* layered lithium cobalt oxide (R3̄m): BEEF-vdW formation energy -1.50 eV/atom; vs expt.: formation enthalpy -678.1 kJ/mol, or -1.757 eV/atom (powder, 298 K, high-temperature oxide melt drop solution calorimetry)
* Co₂CuAl₄ (C2/m): r2SCAN net magnetic moment 0.32 μB/atom